Calculated properties

At the PET-MAD-S 1.6 (machine-learned potential) level, RbClF<sub>2</sub> (R-3m, No. 166) (remark: without LO-TO splitting) shows a highest-frequency Γ mode without LO–TO splitting of 453 cm^-1.
At the DFT-r2SCAN level, Pd3Cu2Ag (P4/mmm) shows an atomic volume of 14 Å³ per atom.
At the DFT-r2SCAN level, HfTe<sub>3</sub> (hafnium telluride) (P2<sub>1</sub>/m, No. 11) shows a ħω_p of 2.9 eV, a ⟨v_F²⟩^(1/2) of 0.53 ×10⁶ m/s, an electron–phonon coupling-weighted log-average phonon energy ħω_log of 9.4 meV, an Allen–Dynes root-mean-square phonon frequency ω<sub>2</sub> of 12 meV, an Eliashberg function moment 2∫ω α²F(ω) dω of 110 meV² and a λ-weighted median phonon energy of 11 meV.
At the r2SCAN+U level, monoclinic CoTaO₄ (P2/c, No. 13) shows a modulus of the tantalum nuclear quadrupole coupling e²Qq/h of 1775 MHz and a highest-frequency Ta NQR line of 375 MHz.
At the DFT (LDA) level, ScNiAl<sub>4</sub> intermetallic (P2<sub>1</sub>/m, No. 11) shows a DOS within ~0.4 eV of E<sub>F</sub> of 0.336 states/eV per atom.
At the HSE06+SOC level, n-type conduction in La<sub>2</sub>Si<sub>4</sub>CN<sub>6</sub> (Pnma, No. 62) shows a Seebeck coefficient at 600 K and a carrier concentration of 1e+18 cm⁻³ of -633 μV/K, a Seebeck coefficient at 600 K and a carrier concentration of 1e+19 cm⁻³ of -436 μV/K, a Seebeck coefficient at 600 K and a carrier concentration of 1e+20 cm⁻³ of -243 μV/K and a Seebeck coefficient at 600 K and a carrier concentration of 1e+21 cm⁻³ of -75 μV/K.
According to r2SCAN+rVV10, Cs<sub>2</sub>Rb<sub>3</sub>KH<sub>6</sub> (cesium rubidium potassium hydride) (C2/m, No. 12) has a distance to the convex hull of 13 meV/atom, an atomisation energy per atom of 1.86 eV per atom and a calculated density of 2.88 g/cm³.
At the DFT-r2SCAN level, YMgAuZn intermetallic (F-43m, No. 216) shows a Fermi-level DOS projected onto Y 4d orbitals (per eV per Y atom) of 1.11, a Fermi-level DOS projected onto Au 5d orbitals (per eV per Au atom) of 0.084 and a Fermi-level DOS projected onto Zn 3d orbitals (per eV per Zn atom) of 0.011.
Experimentally, Li2O2 (P63/mmc) has an optical gap of 3.0 eV (powder, 295 K, UV/Vis diffuse reflectance). At the DFT-HSE06 level, Li2O2 (P-6) shows a calculated direct gap E<sub>g</sub>^dir of 4.66 eV.
According to r2SCAN+rVV10 with HSE06 band edges, a film of BaTe<sub>3</sub>(100) (P-42<sub>1</sub>m) on BaTiO<sub>3</sub>(210) (P4mm), fit 2 has a VBO (BaTe<sub>3</sub> relative to BaTiO<sub>3</sub>) of 1.91 eV and a CBO (BaTe<sub>3</sub> relative to BaTiO<sub>3</sub>) of 0.00382 eV.
At the r2SCAN with HSE06 band edges level, a zinc antisite on the gallium site in ZnGa<sub>2</sub>Se<sub>4</sub> (zinc gallium selenide) (P-42m, No. 111) (remark: further charges may be stable) shows a no-phonon line energy for electron trapping by the defect in charge state 0 of 1.64 eV, a Franck–Condon shift for electron capture at charge 0 of 0.39 eV, a mean energy of the phonons coupled to electron capture by a center of charge 0 of 18 meV, a S (Huang–Rhys, lower bound) for e⁻ capture at q = 0 of 21.5, a classical activation energy for non-radiative electron capture by a centre of charge 0 of 1.00 eV and an emission peak energy for radiative electron capture in charge state 0 of 1.25 eV.
According to HSE06+SOC, holes in the valence band of SnK<sub>2</sub>As<sub>2</sub>S<sub>6</sub> (P-3, No. 147) has a max. power factor/τ (T = 300 K) of 18 ×10¹⁰ W/(m K² s), a max. power factor/τ (T = 600 K) of 29 ×10¹⁰ W/(m K² s) and a max. power factor/τ (T = 900 K) of 35 ×10¹⁰ W/(m K² s).
According to r2SCAN+U, Ni<sub>2</sub>PtO<sub>4</sub> (nickel platinum oxide) (Cmmm, No. 65) (temperature: 300) (remark: without scattering by spins) has a lattice thermal conductivity along the most conductive direction at 300 K (BTE, r2SCAN+U) of 31.73 W/(m K), a r2SCAN+U BTE mean phonon thermal conductivity at 300 K neglecting phonon-isotope scattering of 18.46 W/(m K), a lattice thermal conductivity along the a axis at 300 K from the Boltzmann transport equation with r2SCAN+U of 11.59 W/(m K), a r2SCAN+U phonon thermal conductivity in the b direction at 300 K from the Boltzmann transport equation of 11.20 W/(m K) and a κ<sub>ph</sub> ∥ c (300 K, BTE, r2SCAN with Hubbard U) of 31.73 W/(m K).
According to r2SCAN+SOC, holes in the valence band of HoTe<sub>3</sub> (holmium telluride) (Cmcm, No. 63) (remark: The undoped crystal's own electrons and holes change the coefficient by 10 μV/K or more up to 10²¹ per cm³ at 300 K, up to 10²¹ at 600 K and up to 10²¹ at 900 K, and the second set's often at heavier doping and lower temperature too. Those values, of which some even have their sign reversed, hang on the overlap, and on giving electrons and holes the same relaxation time. r2SCAN can close a real gap) has a Seebeck coefficient at 600 K and a carrier concentration of 1e+18 cm⁻³ of -6 μV/K, a Seebeck coefficient at 600 K and a carrier concentration of 1e+19 cm⁻³ of -6 μV/K, a Seebeck coefficient at 600 K and a carrier concentration of 1e+20 cm⁻³ of -6 μV/K and a Seebeck coefficient at 600 K and a carrier concentration of 1e+21 cm⁻³ of -8 μV/K.
At the DFT-r2SCAN level, a (001) slab of Sc<sub>3</sub>Pt<sub>2</sub>Au intermetallic (P4/mmm, No. 123) (outermost layer half a plane of Au, subsurface Sc) shows a surface energy per unit area of 1.4 J/m².
According to DFT-r2SCAN, a (112) slab of EuAuIn<sub>4</sub> intermetallic (Cmcm, No. 63) (outermost layer In, subsurface Au) has a local moment on the europium atoms nearest the surface of 6.90 μ_B.
At the PET-OMAD-S (machine-learned potential) level, a cadmium dopant on a silver site in Zr<sub>3</sub>Ag intermetallic (Pm-3n, No. 223) (1 of 8 replaced) shows a substitution energy of -0.3 eV.
According to r2SCAN+rVV10, RbCsGeSe<sub>3</sub> (C2/m, No. 12) has a CBM effective mass of 1.20 m_0.
According to r2SCAN+rVV10, As<sub>2</sub>Te<sub>2</sub>Se (R-3m, No. 166) has a vibrational Helmholtz free energy at 50 K of 18 meV/atom, a vibrational Helmholtz free energy at 100 K of 11 meV/atom, a vibrational Helmholtz free energy at 200 K of -18 meV/atom, a vibrational Helmholtz free energy at 298 K of -59 meV/atom, a vibrational Helmholtz free energy at 600 K of -228 meV/atom and a vibrational Helmholtz free energy at 1000 K of -513 meV/atom.
At the r2SCAN+rVV10 level, amorphous Si<sub>35.3</sub>Ca<sub>5.7</sub>O<sub>24.2</sub>N<sub>34.8</sub> (remark: a learned potential made the glass) shows a harmonic lattice specific heat C<sub>V</sub> at 100 K of 0.212 kJ/(kg K), a harmonic lattice specific heat C<sub>V</sub> at 150 K of 0.362 kJ/(kg K), a harmonic lattice specific heat C<sub>V</sub> at 200 K of 0.494 kJ/(kg K), a harmonic lattice specific heat C<sub>V</sub> at 250 K of 0.607 kJ/(kg K), a harmonic lattice specific heat C<sub>V</sub> at 300 K of 0.701 kJ/(kg K) and a harmonic lattice specific heat C<sub>V</sub> at 400 K of 0.843 kJ/(kg K).
According to DFT-r2SCAN, CaMg<sub>2</sub>Al intermetallic (Cmcm, No. 63) has a reflectance (λ = 450 nm) of 71 %, a reflectance (λ = 550 nm) of 74 %, a reflectance (λ = 633 nm) of 71 % and a reflectance (λ = 650 nm) of 71 %.
At the DFT-r2SCAN level, RbCO<sub>2</sub>N<sub>5</sub> (Cc, No. 9) shows a constant-volume specific heat capacity at 298 K of 0.631 kJ/(kg K).
According to DFT-HSE06, SiAsS (P-1, No. 2) has a calculated 1L band gap of 2.54 eV.
According to DFT-r2SCAN, Hf<sub>2</sub>Rh<sub>3</sub>Ir<sub>3</sub> intermetallic (Pmmm, No. 47) has a reflectance (λ = 450 nm) of 49 %, a reflectance (λ = 550 nm) of 54 %, a reflectance (λ = 633 nm) of 58 % and a reflectance (λ = 650 nm) of 59 %.
At the r2SCAN+rVV10 level, Sr<sub>3</sub>TeS<sub>2</sub> (P-3m1, No. 164) (evaluated at temperature T = 600 K) shows a κ<sub>L</sub> ∥ a (within one 100 nm grain) of 1.8 W/(m K), a b-axis lattice thermal conductivity of a single 100 nm grain of 1.8 W/(m K) and an intragranular κ<sub>lat</sub> along the c axis (grain size 100 nm) of 1.7 W/(m K).
According to r2SCAN+D4, SiSe (Pnma, No. 62) has an energy barrier for interlayer sliding of 8.69 meV Å⁻² and a sliding barrier ΔE<sub>slide</sub> (larger value if there are two inequivalent gaps) of 8.69 meV Å⁻².
At the DFT-r2SCAN level, Na3LaTi2Nb2O12 (C2) shows an electron m* at 7° relative to the c axis of 0.48 m_0, an effective electron mass at 7° to the a* axis of 0.54 m_0 and an electron effective mass along b of 38 m_0.
According to r2SCAN+rVV10, InBi<sub>3</sub> intermetallic (C222, No. 21) has a mean energy of the filled bismuth 6p states measured from the Fermi level of -2.71 eV.
At the DFT-r2SCAN level, Cr<sub>2</sub>AsN (Pmmn, No. 59) shows a modulus of rigidity of 101 GPa, an elastic modulus of 248 GPa, a Poisson's ratio σ of 0.23, a calculated density of 6.50 g/cm³, a bulk modulus of 151 GPa and an elastic anisotropy index Aᵁ of 0.19.
At the r2SCAN+rVV10 level, CuMnInTe<sub>3</sub> (copper manganese indium telluride) (Cm, No. 8) shows a distance to the convex hull of 24 meV/atom, an atomisation energy per atom of 3.35 eV per atom, a calculated density of 5.66 g/cm³ and a DFT+SOC formation energy of -0.379 eV per atom.
According to r2SCAN+rVV10, amorphous Si-La-O (cation ratio Si:La = 63:37) (remark: a learned potential made the glass) has an electronic dielectric constant ε<sub>el</sub> of 3.02 and a total static dielectric constant of 11.1.
According to DFT-r2SCAN, Nb12In3Al (Pmmm) has a Fermi-level DOS projected onto Nb 4d orbitals (per eV per Nb atom) of 1.55, a Fermi-level DOS projected onto In 5s orbitals (per eV per In atom) of 0.039, a Fermi-level DOS projected onto In 5p orbitals (per eV per In atom) of 0.46 and a Fermi-level DOS projected onto Al 3p orbitals (per eV per Al atom) of 0.41.